1. BBeIr$_{6}$Sn$_{5}$ [P-62m, #189]: PBEsol, harmonic PBEsol first phonon gap edge ratio (upper/lower, 1 if gapless) 1.06, PBEsol zero-point energy 36.4 meV per atom, vibrational entropy at 298 K (PBEsol) 437 J/(mol K)
2. rosiaite-type lead metaantimonate (PbSb2O6): PET-OMAD-S (machine-learned potential) lowest Γ-point phonon frequency excluding acoustic modes (imaginary reported as negative) 73.45 cm-1, linear CTE α$_{avg}$ (300 K) 6.891 10⁻⁶/K, average Grüneisen parameter at 300 K 0.816, isobaric heat capacity C$_{p}$ at T = 300 K 174.96 J/(mol K), entropy at 298.15 K 204.30 J/(mol K)
3. Be$_{5}$Pt [F-43m, #216]: PBEsol lowest Γ-point phonon frequency excluding acoustic modes (imaginary reported as negative) 282.0 cm-1, linear CTE α$_{avg}$ (300 K) 9.698 10⁻⁶/K, average Grüneisen parameter at 300 K 1.588, isobaric heat capacity C$_{p}$ at T = 300 K 102.48 J/(mol K), entropy at 298.15 K 83.10 J/(mol K)
4. hcp magnesium (Mg) [P6$_{3}$/mmc, #194]: PET-OMAD-S (machine-learned potential) linear CTE α$_{avg}$ (300 K) 25.65 10⁻⁶/K, average Grüneisen parameter at 300 K 1.569, isobaric heat capacity C$_{p}$ at T = 300 K 24.34 J/(mol K), entropy at 298.15 K 31.44 J/(mol K); vs experiment: linear thermal expansion coefficient = 25.7 10⁻⁶/K (hcp, 294 K), Grüneisen parameter = 1.5, heat capacity = 25.3 J/(mol K) (273 to 373 K), standard entropy = 32.7 J/(mol K) (hcp, 298 K)
5. Ga$_{3}$NP$_{2}$ [P3m1, #156]: PBEsol entropy at 298.15 K 148.98 J/(mol K)
6. CsCl-type GaRu: PBEsol linear CTE α$_{avg}$ (300 K) 10.42 10⁻⁶/K, average Grüneisen parameter at 300 K 2.384, isobaric heat capacity C$_{p}$ at T = 300 K 49.24 J/(mol K), entropy at 298.15 K 65.94 J/(mol K)
7. WNiB2 [Pnma], element: Ni: PBEsol, harmonic PBEsol first phonon gap edge ratio (upper/lower, 1 if gapless) 1.13, PBEsol zero-point energy 74.3 meV per atom, vibrational entropy at 298 K (PBEsol) 72.0 J/(mol K), Ni-projected mean phonon frequency from PBEsol 257 cm-1, PBEsol ⟨F⟩ of Ni 261 N/m, Ni RMS thermal displacement per Cartesian direction at 0 K from PBEsol 0.0355 Å
8. Nowotny–Juza lithium zinc phosphide (LiZnP), under an applied pressure of 6 GPa: PBEsol lowest Γ-point phonon frequency excluding acoustic modes (imaginary reported as negative) 268.4 cm-1, linear CTE α$_{avg}$ (300 K) 10.54 10⁻⁶/K, average Grüneisen parameter at 300 K 1.221, isobaric heat capacity C$_{p}$ at T = 300 K 63.78 J/(mol K), entropy at 298.15 K 67.50 J/(mol K)
9. CdIn$_{2}$Lu [P4/mmm, #123], element: Cd: r2SCAN, harmonic, at constant volume r²SCAN-calculated harmonic lattice heat capacity C$_{v}$ at 298 K 98.0 J/(mol K)
10. Al2SnAs2 [Pnma], temperature: 300: PET-MAD, anharmonic (SCPH), at 300 K, on a structure that the potential relaxed and DFT didn't MLIP-based SCPH volume V at T = 300 K 25.28 Å3/atom, SCPH vibrational entropy S$_{vib}$ at 300 K (MLIP) 153.0 J/(mol K)
11. CsCl-type AlIr: PBEsol linear CTE α$_{avg}$ (300 K) 7.687 10⁻⁶/K, average Grüneisen parameter at 300 K 2.070, isobaric heat capacity C$_{p}$ at T = 300 K 45.42 J/(mol K), entropy at 298.15 K 54.46 J/(mol K)
12. BaAgSb [P63/mmc]: PBEsol entropy at 298.15 K 142.89 J/(mol K)
13. Pd3S4Cl2 [C2/m]: PET-MAD, harmonic (on a structure that the potential relaxed and DFT didn't) ω$_{upper}$/ω$_{lower}$ of the lowest phonon gap (MLIP, 1 if none) 1.2, vibrational zero-point energy calculated with a machine learning force field 39.8 meV per atom, vibrational contribution to the entropy at T = 298 K (ML potential) 279.9 J/(mol K), harmonic heat capacity at 298 K by a learned potential 201.6 J/(mol K)
14. ruthenium (Ru), under an applied pressure of 3 GPa: PBEsol entropy at 298.15 K 27.07 J/(mol K); vs experiment: Ru (P63/mmc) at ambient pressure: standard entropy = 28.5 J/(mol K) (298.15 K, evaluated compilation)
15. As$_{4}$LaY$_{3}$ [Pm-3m, #221]: PBEsol linear CTE α$_{avg}$ (300 K) 10.01 10⁻⁶/K, average Grüneisen parameter at 300 K 1.487, isobaric heat capacity C$_{p}$ at T = 300 K 193.52 J/(mol K), entropy at 298.15 K 281.52 J/(mol K)
16. LiPRh$_{2}$ [Fm-3m, #225]: PBEsol, quasi-harmonic to first order, at constant pressure, with the electrons' part, if any isobaric heat capacity C$_{p}$ at 300 K (PBEsol) 89.2 J/(mol K)
17. chalcopyrite copper gallium diselenide (CuGaSe2): PBEsol linear CTE α$_{avg}$ (300 K) 7.745 10⁻⁶/K, average Grüneisen parameter at 300 K 0.901, isobaric heat capacity C$_{p}$ at T = 300 K 95.00 J/(mol K), entropy at 298.15 K 144.84 J/(mol K); vs experiment: linear thermal expansion coefficient = 5.2 10⁻⁶/K (chalcopyrite, along c, 300 to 670 K)
18. calcite-type zinc carbonate (ZnCO3): PET-OMAD-S (machine-learned potential) lowest Γ-point phonon frequency excluding acoustic modes (imaginary reported as negative) 141.7 cm-1, linear CTE α$_{avg}$ (300 K) 9.932 10⁻⁶/K, average Grüneisen parameter at 300 K 1.300, isobaric heat capacity C$_{p}$ at T = 300 K 80.00 J/(mol K), entropy at 298.15 K 81.55 J/(mol K); vs experiment: linear thermal expansion coefficient = 23.51 10⁻⁶/K (calcite type, along c, 298 K), heat capacity = 79.7 J/(mol K) (298.15 K, evaluated table of thermochemical data), standard entropy = 82.4 J/(mol K) (smithsonite, 298 K)
19. AlAu$_{2}$Sc [Fm-3m, #225]: PBEsol, quasi-harmonic to first order, at constant pressure isobaric heat capacity C$_{p}$ at 300 K (PBEsol) 100.4 J/(mol K)
20. wurtzite zinc sulfide (ZnS) [P6$_{3}$mc, #186]: PBEsol lowest Γ-point phonon frequency excluding acoustic modes (imaginary reported as negative) 69.06 cm-1, linear CTE α$_{avg}$ (300 K) 6.463 10⁻⁶/K, linear thermal expansion coefficient perpendicular to the c axis at 300 K 6.775 10⁻⁶/K, linear thermal expansivity along c at 300 K 5.840 10⁻⁶/K, average Grüneisen parameter at 300 K 0.786, isobaric heat capacity C$_{p}$ at T = 300 K 45.20 J/(mol K); vs experiment: linear thermal expansion coefficient = 6.2 10⁻⁶/K (wurtzite 2H, 298 K, average coefficient); ZnS (sphalerite, F-43m): heat capacity = 11 cal/(mol K) (298 K); ZnS (zincblende, F-43m): Grüneisen parameter = -0.14 (low-temperature limit, from thermal expansion)
21. Mo$_{3}$W [P4/mmm, #123]: PBEsol entropy at 298.15 K 118.72 J/(mol K)
22. Cr$_{2}$CuNiO$_{6}$ [R3, #146]: PBEsol, harmonic PBEsol first phonon gap edge ratio (upper/lower, 1 if gapless) 1.03, PBEsol zero-point energy 65.1 meV per atom, vibrational entropy at 298 K (PBEsol) 180 J/(mol K)
23. lonsdaleite-type tin (Sn): PET-OMAD-S (machine-learned potential) entropy at 298.15 K 45.90 J/(mol K); vs experiment: Sn (β (white), I41/amd): standard entropy = 51.55 J/(mol K) (298.15 K)
24. In$_{2}$ZnZr [P4/mmm, #123], element: Zr: PBEsol, harmonic, at constant volume PBEsol harmonic phonon heat capacity C$_{V}$ at 298 K 96.4 J/(mol K)